Q: What does r²SCAN+rVV10 give for CdIn4P4S (space group R3m)?
A: The vibrational entropy (50 K) is 52 J/(mol K), the vibrational entropy (100 K) is 125 J/(mol K), the vibrational entropy (200 K) is 244 J/(mol K), the vibrational entropy (298 K) is 330 J/(mol K), the vibrational entropy (600 K) is 495 J/(mol K) and the vibrational entropy (1000 K) is 621 J/(mol K).

Task: estimate the r2SCAN result for the Rh-Pd-Zn compound RhPd14Zn (space group Amm2, #38).
Answer: energy above hull 35 meV/atom, cohesive energy 4.08 eV/atom, states at Fermi level 1.08 per eV per atom, unenhanced Sommerfeld coefficient 40.6 mJ/(mol K²) and density 11.61 g/cm³

Q: What does r2SCAN give for Ba3BiO6 (space group R-3)?
A: The energy above hull is 82 meV/atom, the cohesive energy is 4.66 eV/atom, the states at Fermi level is 0.64 per eV per atom, the unenhanced Sommerfeld coefficient is 15.1 mJ/(mol K²), the density is 6.44 g/cm³ and the formation energy with spin-orbit coupling is -2.076 eV/atom.

As measured, NiSi (Pnma) has a Sommerfeld coefficient of 1.73 mJ/(mol K²) and a plasma energy of 3.8 eV (Drude fit to optical constants).
Q: What does r2SCAN give for B2 nickel monosilicide (space group Pm-3m, #221)?
A: The superconducting gap is 0.11 meV, the London penetration depth is 41 nm, the coherence length is 1100 nm, the Sommerfeld coefficient with phonon enhancement is 1.5 mJ/(K² mol of formula units), the states of both spins at Fermi level is 0.21 per eV per atom and the plasma energy is 5.9 eV.

Q: What does r²SCAN+rVV10 give for the cesium copper chromium selenide Cs2CuCrSe4 (space group Fddd, #70)?
A: The energy above hull is 44 meV/atom, the cohesive energy is 3.43 eV/atom, the states at Fermi level is 0.51 per eV per atom, the unenhanced Sommerfeld coefficient is 9.60 mJ/(mol K²) and the density is 4.64 g/cm³.

Task: estimate the PBEsol+DMFT result for Ti2NbCo3 (space group Amm2) (at 10 GPa).
Answer: electronic heat capacity coefficient γ 36.960 mJ/(mol K²)

Q: What does PBEsol+DMFT give for the molybdenum niobium vanadium selenide Mo2NbVSe8 (space group Pmm2, #25)?
A: The electronic heat capacity coefficient γ is 22.54 mJ/(mol K²).

Task: estimate the r²SCAN, harmonic, at constant volume result for ordered Ta0.5Nb0.5C (space group R-3m, #166).
Answer: harmonic heat capacity at 298 K by r2SCAN 36.8 J/(mol K)

Task: estimate the r2SCAN result for V3PN (space group Cmcm, #63).
Answer: isochoric heat capacity (50 K) 10.5 J/(mol K), isochoric heat capacity (100 K) 40.5 J/(mol K), isochoric heat capacity (200 K) 81.5 J/(mol K), isochoric heat capacity (298 K) 100.5 J/(mol K), isochoric heat capacity (600 K) 117.5 J/(mol K) and isochoric heat capacity (1000 K) 122.0 J/(mol K)

Task: estimate the r2SCAN result for the Zr-Co-Cu compound Zr4CoCu (space group P4/mcc, #124).
Answer: energy above hull 29 meV/atom, cohesive energy 5.37 eV/atom, states at Fermi level 0.96 per eV per atom, unenhanced Sommerfeld coefficient 13.56 mJ/(mol K²) and density 7.21 g/cm³

Task: estimate the r2SCAN result for the barium indium fluoride Ba4In2F (space group I4/mmm, #139).
Answer: energy above hull 78 meV/atom, cohesive energy 3.16 eV/atom, states at Fermi level 0.50 per eV per atom, unenhanced Sommerfeld coefficient 8.33 mJ/(mol K²) and density 4.78 g/cm³

Task: estimate the r2SCAN result for the calcium rhodium palladium arsenide Ca2Rh3PdAs4 (space group P-4m2, #115).
Answer: energy above hull 63 meV/atom, cohesive energy 4.42 eV/atom, states at Fermi level 0.58 per eV per atom, unenhanced Sommerfeld coefficient 13.6 mJ/(mol K²) and density 7.23 g/cm³